We ran r²SCAN on Sc3Sn (I4/mmm) and found that its mean imaginary part of the interband dielectric function from 800 to 2500 nm is 28. We ran r²SCAN on Nd3Ni6Si2 (Im-3m) and found that its interstitial electron count per f.u. is 0.11. When the bismuth telluride Bi2Te3 (Fdd2) is calculated with PBEsol, the formation energy is -0.12 eV/atom. When Bi2Te3 (R-3m) is measured, the formation enthalpy is -79.21 kJ/mol (powder, 298 K, EMF of concentration cells). When the sodium indium oxide NaInO2 (P6_3/mmc) (at the lattice parameters of NaYO2) is calculated with r²SCAN, the lowest zone-center optical phonon frequency (negative if imaginary) is 26.24 cm-1, the mean clamped-ion dielectric constant is 3.781 and the long-wavelength index of refraction (isotropic average) is 1.944. When Zr3IrN (Cmcm) is calculated with r²SCAN, the 450 nm reflectance is 45 %, the 550 nm reflectance is 52 %, the 633 nm reflectance is 54 % and the 650 nm reflectance is 54 %. We ran r2SCAN+U on the ytterbium nickel ruthenium oxide Yb2NiRuO6 (C2/m) and found that its net magnetization is 0.20 μ_B/atom. We ran PBEsol+U on the barium osmium indium oxide Ba2OsInO6 (Fm-3m) (remark: not the ground state) and found that its maximum spin magnetic moment on a single atom is 1.962 Bohr magnetons. We ran r²SCAN on intermetallic SrInGa3 (Cmcm) and found that its Im ε_inter at ħω = 0.5 eV is 24, its Im ε_inter at ħω = 0.75 eV is 28, its Im ε_inter at ħω = 1 eV is 32, its Im ε_inter at ħω = 1.25 eV is 29, its Im ε_inter at ħω = 1.5 eV is 28 and its Im ε_inter at ħω = 2 eV is 28. When intermetallic Mg8NiRh2 (C2/m) is calculated with r²SCAN, the real permittivity ε′ at 633 nm is -3.3 and the imaginary permittivity ε″ at 633 nm is 16. We ran HSE06 on the cesium magnesium zinc fluoride Cs2MgZn3F12 (R-3m) and found that its largest absolute integrated magnetization in any Zn atomic sphere is 0.20 Bohr magnetons and its largest absolute integrated magnetization in any F atomic sphere is 0.14 Bohr magnetons. When TiGeSi (Cmcm) is calculated with PBEsol+DMFT at 600 K with a fixed double counting, paramagnetic, the band gap of the paramagnetic state from DMFT is 0.0 eV, the correlation-induced mass enhancement calculated with DMFT is 1.13, the DMFT Sommerfeld coefficient per mole of formula units is 2.0 mJ/(mol K²), the highest DMFT-calculated instantaneous local moment along the quantization axis is 1.64 Bohr magnetons and the largest PM-state long-lived site magnetic moment along one axis calculated with DMFT is 0.06 Bohr magnetons. When Cu2HgSiSeTe3 (Cm) (-1.2% uniaxial strain along [100]) is calculated with r²SCAN, the volume is 26.5 Å³/atom. When HfZrNb14 (Cmmm) is calculated with r²SCAN, the 450 nm reflectance is 53 %, the 550 nm reflectance is 53 %, the 633 nm reflectance is 58 % and the 650 nm reflectance is 61 %. We ran r²SCAN on Rb2HgO2 (I4/mmm) (at 300 K) and found that its cubic anharmonicity of the forces at classical thermal amplitudes as a percentage of the harmonic term is 24, its 100 × τ_4ph⁻¹/τ_total⁻¹ for heat-carrying modes is 15 and its wave-like tunneling share of κ_L in percent is 6. When L21 TiFe2Ge (at the lattice parameters of TiFe2Si) is calculated with r²SCAN, the net magnetization is 0.00 μ_B/atom. When intermetallic Sr2Ir3PdGa4 (P-4m2) is calculated with r²SCAN, the Bader volume averaged over Sr sites is 17.4 Å3, the Bader volume averaged over Ir sites is 26.0 Å3, the Bader volume averaged over Pd sites is 20.2 Å3 and the Bader volume averaged over Ga sites is 14.6 Å3. We ran WC on Ti4In3 (P6/mmm) and found that its DOS within ~0.2 eV of E_F is 0.575 states/eV per atom. When a R-3m Ba3As2O8(01-15)/I-42d AgInS2(103) heterostructure is calculated with r2SCAN+rVV10 with HSE06 band edges, the valence band offset ΔE_v (positive if lower in AgInS2) is -2.74 eV and the conduction band offset ΔE_c (positive if lower in AgInS2) is 2.07 eV. When CsCl-type ZrRu is calculated with r²SCAN, the volume is 17.3 Å³/atom. Measurements on it find a volume of 17.16 Å³/atom (diffraction). When NiW3(PO4)6 (P1) is calculated with r2SCAN+U, the formation energy is -2.27 eV/atom. When C2HBr5 (Pnma) (under 1.5 GPa pressure) is calculated with r2SCAN+rVV10+SOC, the hole effective mass m_h* harmonically averaged over directions is 2.169 m_0. We ran r²SCAN on Y6AlSi2 (Immm) and found that its Bader partial charge averaged over Y sites is 1.09 e, its Bader partial charge averaged over Al sites is -2.52 e and its Bader partial charge averaged over Si sites is -2.02 e. When Rb3P6N11 (P4132) is calculated with r²SCAN, the Rb RMS displacement per axis at 298 K is 0.138 Å, the P RMS displacement per axis at 298 K is 0.062 Å and the N RMS displacement per axis at 298 K is 0.078 Å. We ran r2SCAN+rVV10 on (N2H5)(H2PO4) (P2_12_12_1) and found that its m_h* along b is 7.9 m_0, its effective mass of holes in the a direction is 13 m_0 and its hole effective mass along c is 34 m_0.